Computed values

## Y2In2Se5S (space group Cm), -1.5% uniaxial strain along [001]
r²SCAN+D3(BJ) results
lattice constant a: 20.42 angstrom
lattice parameter b: 4.140 angstrom
cell length c: 7.016 angstrom
calculated density: 4.952 g/cm³
mean nearest-neighbor separation: 2.630 angstrom
shortest Se–neighbor distance in the first coordination shell: 2.530 angstrom

## P$_4$SeO$_7$ (space group P$\bar{1}$), at 6 GPa
rev-vdW-DF2 results
lattice constant a: 6.128 angstrom
lattice parameter b: 6.792 angstrom
cell length c: 7.603 angstrom
calculated density: 3.437 g/cm³
mean nearest-neighbor separation: 1.621 angstrom
shortest O–neighbor distance in the first coordination shell: 1.464 angstrom

## scacchite (manganous chloride)
PBE0 results
lattice constant a: 3.714 angstrom
cell length c: 19.900 angstrom
measured: a = 3.711, c = 17.59 Å (scacchite, rhombohedral)

## Cr3Si-type V$_3$Ni
r2SCAN results
lattice constant a: 4.641 angstrom
calculated density: 7.028 g/cm³
mean nearest-neighbor separation: 2.389 angstrom
mean interatomic distance between nickel and its 12 nearest neighbouring atoms: 2.594 angstrom
measured: a = 4.701 Å (cubic)

## Co$_2$Hf$_3$Ge$_4$ (space group C2/m)
PBEsol results
lattice constant a: 9.962 angstrom
lattice parameter b: 3.969 angstrom
cell length c: 7.577 angstrom
calculated density: 11.10 g/cm³
mean nearest-neighbor separation: 2.431 angstrom
cell angle beta (conventional cell): 109.5 deg

## Sc$_4$HfTiO$_{10}$ (space group Cm)
HSE06 results
lattice constant a: 10.25 angstrom
lattice parameter b: 3.892 angstrom
cell length c: 10.34 angstrom

## Ag$_2$CuInS$_4$ (space group C2)
r2SCAN results
lattice constant a: 8.040 angstrom
lattice parameter b: 10.86 angstrom
cell length c: 5.684 angstrom
calculated density: 4.941 g/cm³
mean nearest-neighbor separation: 2.342 angstrom

## chalcopyrite zinc tin nitride
r2SCAN results
lattice constant a: 4.751 angstrom
cell length c: 9.584 angstrom
calculated density: 6.513 g/cm³
mean nearest-neighbor separation: 2.059 angstrom

## half-Heusler LuPtBi
HSE06+D3 results
lattice constant a: 6.510 angstrom
measured: a = 6.58 Å (half-Heusler (MgAgAs type), single crystal, X-ray diffraction)

## CaBi2ZrO6 (space group R3), Sn substituting for Bi (site 2 of 2), 1 in 8
r2SCAN results
lattice constant a: 5.906 angstrom
cell length c: 14.78 angstrom
mean dopant-site bond length (CN = 6): 2.321 angstrom
volumetric strain based on volume per atom: -1.546 %

## SrAu4Sb (space group F-43m)
PBEsol results
lattice constant a: 7.954 angstrom
calculated density: 13.16 g/cm³
mean nearest-neighbor separation: 2.972 angstrom

## Zr2GaN (space group P63/mmc), Pb substituting for Zr, 1 in 16
r2SCAN results
lattice constant a: 3.271 angstrom
cell length c: 14.20 angstrom
mean dopant-site bond length (CN = 3): 2.746 angstrom
volumetric strain based on volume per atom: 2.064 %

## KAgZn$_2$F$_6$ (space group P4/mmm)
HSE06 results
lattice constant a: 4.064 angstrom
cell length c: 8.124 angstrom
calculated density: 4.848 g/cm³
mean nearest-neighbor separation: 2.194 angstrom

## Co4 Cu1 Mn1 Sn2 (space group P4/mmm), ε_biax = -0.75% in the (001) plane
PBEsol results
lattice constant a: 3.887 angstrom
cell length c: 13.47 angstrom
calculated density: 9.656 g/cm³
mean nearest-neighbor separation: 2.558 angstrom
shortest Sn–neighbor distance in the first coordination shell: 2.556 angstrom
longest Sn bond length in the first coordination shell: 2.749 angstrom

## In$_3$GaSe$_2$S$_2$ (space group R3m), at 1.5 GPa
r²SCAN+D3(BJ) results
lattice constant a: 3.840 angstrom
cell length c: 47.84 angstrom
calculated density: 5.187 g/cm³
mean nearest-neighbor separation: 2.523 angstrom
shortest Ga–neighbor distance in the first coordination shell: 2.477 angstrom
longest Ga bond length in the first coordination shell: 2.598 angstrom

## Sb$_2$Se (space group P$\bar{3}$m1), Ge incorporated on the Sb sublattice (site 3 of 3), on 1 of 24 sublattice sites
r²SCAN+D3(BJ) results
lattice constant a: 4.149 angstrom
cell length c: 17.21 angstrom
mean dopant-site bond length (CN = 3): 2.719 angstrom
volumetric strain based on volume per atom: -1.212 %

## Ti5Pd2NiSi8 (space group Pm), +1% biaxial strain in the (001) plane
r2SCAN results
lattice constant a: 6.408 angstrom
lattice parameter b: 3.731 angstrom
cell length c: 9.733 angstrom
calculated density: 5.258 g/cm³
mean nearest-neighbor separation: 2.458 angstrom
shortest Ni–neighbor distance in the first coordination shell: 2.416 angstrom

## chromium gallium carbide MAX phase, W incorporated on the Cr sublattice, on 1 of 16 sublattice sites
PBEsol results
lattice constant a: 2.848 angstrom
cell length c: 12.43 angstrom
mean dopant-site bond length (CN = 3): 2.057 angstrom
volumetric strain based on volume per atom: 1.634 %

## Ru$_2$Co$_3$Ni$_2$ (space group R3m)
r2SCAN results
remark: not the ground state
lattice constant a: 2.565 angstrom
cell length c: 43.46 angstrom
calculated density: 9.986 g/cm³
mean nearest-neighbor separation: 2.503 angstrom

## BaMg$_2$O$_3$ (space group Immm), at 4 GPa
r2SCAN results
lattice constant a: 3.555 angstrom
lattice parameter b: 4.136 angstrom
cell length c: 10.45 angstrom
calculated density: 5.056 g/cm³
mean nearest-neighbor separation: 2.129 angstrom
shortest Mg–neighbor distance in the first coordination shell: 1.998 angstrom

## Si$_3$C (space group P$\bar{3}$m1), As incorporated on the Si sublattice (next to 1 C), with 4.17% arsenic
r2SCAN results
lattice constant a: 3.430 angstrom
cell length c: 11.68 angstrom
average distance from the dopant site to its nearest neighbor: 2.019 angstrom
volumetric strain based on volume per atom: 1.084 %

## W5Si3-type pentavanadium trisilicide
BEEF-vdW results
lattice constant a: 9.395 angstrom
cell length c: 4.721 angstrom
measured: a = 9.43 Å (W5Si3 type)

## 6R-CaSi2 (space group R-3m)
r2SCAN results
lattice constant a: 3.869 angstrom
cell length c: 30.38 angstrom
measured: a = 3.88, c = 30.4 Å (C12)

## tetragonal Mo5Si3 (space group I4/mcm)
PBE+D3 results
lattice constant a: 9.590 angstrom
cell length c: 4.863 angstrom
measured: a = 9.648, c = 4.913 Å (W5Si3 type)